Computed values

When FeMoSb (space group #216) is calculated with DFT (r2SCAN), the formation energy per atom is 0.2 eV per atom.
When CuAcCl4 (space group #88) is calculated with r²SCAN+rVV10, the formation energy per atom is -2.1 eV per atom.
We ran DFT (r2SCAN) on Sc4CoNi2Pd (space group R-3m) and found that its formation energy per atom is -0.5 eV per atom.
When MnNa3Cl5 (space group #140) is calculated with r²SCAN+rVV10, the formation energy per atom is -1.9 eV per atom.
When AlNi7As2Te2 (space group #139) is calculated with DFT (r2SCAN), the formation energy per atom is -0.3 eV per atom.
When PtAg2TlBr8 (space group #2) is calculated with r²SCAN+rVV10, the formation energy per atom is -0.4 eV per atom.
When Ir3Ni3Zr2 (space group #47) is calculated with DFT (r2SCAN), the formation energy per atom is -0.6 eV per atom.
We ran r²SCAN+rVV10 on ZnCdTlCl5 (space group #15) and found that its formation energy per atom is -1.4 eV per atom.
When SnEuF7 (space group #4) is calculated with DFT (r2SCAN), the formation energy per atom is -3.3 eV per atom.
When ZrAs2O5 (space group #15) is calculated with r²SCAN+rVV10, the formation energy per atom is -2.2 eV per atom.
We ran hybrid DFT (HSE06) on NaAgSbAs (space group Pna21) and found that its formation energy per atom is -0.2 eV per atom.
When RbAsS3 (space group #4) is calculated with r²SCAN+rVV10, the formation energy per atom is -0.6 eV per atom.
We ran DFT (r2SCAN) on AgPtMgY (space group #216) and found that its formation energy per atom is -0.7 eV per atom.
We ran PET-OMATPES (a learned potential that was trained on r²SCAN), at its own relaxed structure and not DFT's on CuMg2 (space group #70) and found that its formation energy per atom is -0.1 eV per atom. Experimentally, it has a formation enthalpy of -26.4 kJ/mol (powder, solution calorimetry in liquid tin).
We ran DFT (r2SCAN) on PuBiLi2O6 (space group #148) and found that its formation energy per atom is -2.1 eV per atom.
We ran r²SCAN+D3(BJ) on ZrSe2S6 (space group C2/m) and found that its formation energy per atom is -0.4 eV per atom.